{"formula": "CuPdS2", "sg": "Pmna", "xc": "r²SCAN", "volume [Å³ per atom]": 18}
{"formula": "AgBeNaSe4Si", "sg": "I-4", "xc": "r²SCAN", "volume [Å³ per atom]": 23}
{"formula": "CaIn4MgNi2", "sg": "Amm2", "xc": "r²SCAN", "volume [Å³ per atom]": 20}
{"formula": "CHfTa2", "sg": "Cmmm", "xc": "SG4", "volume [Å³ per atom]": 16}
{"formula": "F6MgSn", "sg": "P312", "xc": "r²SCAN", "volume [Å³ per atom]": 12}
{"formula": "AuRhSe4", "sg": "P2/m", "xc": "r²SCAN", "volume [Å³ per atom]": 22}
{"formula": "NbO4Y", "sg": "P2/c", "case": "-1.2% uniaxial strain along [100]", "xc": "CHGNet 0.3.0 (machine-learned potential)", "volume [Å³ per atom]": 13, "experiment": "unstrained NbO4Y (C2/c): volume = 12.22 Å³/atom (diffraction)"}
{"formula": "CuGePt2", "sg": "I4/mmm", "xc": "r²SCAN", "volume [Å³ per atom]": 14}